Computed values

vacancy-ordered double perovskite cesium hexachlorostannate(IV) (Fm-3m); r2SCAN meta-GGA; lattice parameter a: 10.46 Å; crystal density: 3.470 g/cm³; average nearest-neighbor distance: 2.731 Å; separation of the closest pair of atoms: 2.454 Å; vs lab value: a = 10.392 Å (synchrotron powder X-ray diffraction)
CrB-type calcium monosilicide, under biaxial strain of +1.6% in the (001) plane; DFT (PBEsol); longest Ca bond length in the first coordination shell: 3.837 Å; relative change in the (001) interplanar spacing: -0.677 %
B11 TiCu; PET-OMAD-S (machine-learned potential); G<sub>VRH</sub>: 62.07 GPa; Young's modulus (Voigt–Reuss–Hill average): 161.1 GPa; elastic stiffness constant C<sub>11</sub>: 176.9 GPa; elastic stiffness constant C<sub>12</sub>: 127.6 GPa; elastic stiffness constant C<sub>13</sub>: 97.95 GPa; elastic stiffness constant C<sub>33</sub>: 196.4 GPa; vs lab value: TiCu (amorphous): Young's modulus = 98.6 GPa
Cs2 F8 Mn3 (P-3m1); r2SCAN+U; average volume per atom: 22 Å^3/atom
Ge1 O8 Pb1 Zr2 (I-42m); r2SCAN meta-GGA; average volume per atom: 11 Å^3/atom
ε-titanium dihydride (I4/mmm); r2SCAN meta-GGA; density of states within about 0.2 eV of the Fermi energy: 0.336 states/eV per atom; orientationally averaged unscreened plasma frequency: 3.247 eV; basal-plane Drude plasma energy ħω_p: 3.182 eV; c-axis unscreened plasma energy: 3.373 eV; ρ<sub>0λ</sub> averaged over transport directions: 15.90 10⁻¹⁶ Ω m²; resistivity–mean free path product in the basal plane: 16.59 10⁻¹⁶ Ω m²
L12 TaCo<sub>3</sub> (Pm-3m); MACE-MPA-0 (machine-learned potential) (remark: without LO-TO splitting); highest phonon wavenumber at q = 0 (without LO–TO splitting): 231 1/cm
ordered Sc<sub>0.5</sub>Ga<sub>0.5</sub>N (Cm); DFT (PBEsol); bulk modulus B<sub>0</sub>: 155 GPa
Cd1 N1 Ni3 (Pm-3m); DFT (PBEsol); density of states within about 0.2 eV of the Fermi energy: 0.648 states/eV per atom; orientationally averaged unscreened plasma frequency: 3.381 eV; ρ<sub>0λ</sub> averaged over transport directions: 14.05 10⁻¹⁶ Ω m²
Ga1 I1 Te1 (Pmn2<sub>1</sub>); r2SCAN+rVV10; electron band mass: 0.36 mₑ
Ni1 Rh1 Se2 (P-3m1); r2SCAN meta-GGA; magnetization M: 0.2 μB/atom
B2 K1 Nb1 O6 (R-3); r2SCAN meta-GGA; crystal density: 3.31 g/cm³; energy relative to the most stable decomposition products: 20 meV per atom; cohesion energy: 6.35 eV per atom
Ba1 N2 Si1 (C2/c); r2SCAN+rVV10; average volume per atom: 16 Å^3/atom; vs lab value: Ba1 N2 Si1 (Cmce): volume = 15.09 Å³/atom (150 K, diffraction)
MgCu4Sn-type PrMgNi<sub>4</sub>; r2SCAN meta-GGA (remark: 4f moments left out); magnetization M: 0.1 μB/atom
Ca1 H6 La1 Re1 (F-43m), temperature: 300, bands: hse06, carriers: holes, doping: 19; AMSET without the carriers' screening of phonons (r2SCAN's bands fitted to HSE06's, with spin-orbit coupling); AMSET-predicted Seebeck coefficient α at n<sub>h</sub> = 10¹⁹ cm⁻³ and T = 300 K: 394 μV/K; maximum p-type power factor at 300 K from AMSET: 1.9 μW/(cm K²); peak p-type ZT at 300 K with an assumed lattice thermal conductivity: 0.05
Ag1 Sc1 Se2 (P-3m1), under biaxial strain of +0.75% in the (0001) plane; DFT (PBEsol) (remark: without LO-TO splitting); highest phonon wavenumber at q = 0 (without LO–TO splitting): 256 1/cm
Tl2NiPdF6 (P4/mmm), transition: Néel; PBE+U linear response; paramagnetic Curie temperature θ<sub>p</sub> from linear-response theory: -519 K; magnon bandwidth from linear-response theory: 262 meV; linear-response magnon speed: 49.4 km s⁻¹
rhombohedral perovskite potassium niobium oxide; DFT (PBEsol); G<sub>VRH</sub>: 49.72 GPa; Young's modulus (Voigt–Reuss–Hill average): 132.7 GPa; elastic stiffness constant C<sub>11</sub>: 241.0 GPa; elastic stiffness constant C<sub>12</sub>: 95.84 GPa; elastic stiffness constant C<sub>13</sub>: 73.41 GPa
ZnCd3Te4 (P-43m); DFT (PBEsol); crystal density: 5.821 g/cm³; average nearest-neighbor distance: 2.708 Å; lattice parameter a: 6.386 Å; average distance from Zn to its 4 nearest neighbors: 2.650 Å; average distance from Cd to its 4 nearest neighbors: 2.806 Å
cubic thorium oxide; HSE06 hybrid DFT; calculated band gap: 6.1 eV; vs lab value: band gap = 5.75 eV
Au2 Ga3 Li3 (P-4m2), wavelength: 633, thickness: 10; PBEsol, for the best-conducting or the mean polarisation; lowest plasmon energy (best-conducting or mean polarization): 13.45 eV
Al2 Nb1 Ru3 (P4/mmm); DFT (PBEsol); frequency of the lowest Γ-point optical mode (negative values denote imaginary frequencies): 99.03 1/cm; basal-plane resistivity due to electron-phonon scattering at 300 K: 9.781 μΩ·cm; phonon-limited resistivity along the c axis at 300 K: 10.10 μΩ·cm; λ: 0.218; 300 K electron mean free path: 14.51 nm
Hg1 K6 Se4 (P6<sub>3</sub>mc); r2SCAN+rVV10, harmonic; 1D u<sub>rms</sub>(K) at 298 K (r2SCAN): 0.171 Å
Cu1 Ga1 Ta1 (Cmcm); r2SCAN meta-GGA; crystal density: 12.27 g/cm³; energy relative to the most stable decomposition products: -6 meV per atom; cohesion energy: 5.15 eV per atom; electronic DOS g(E<sub>F</sub>): 0.32 per eV per atom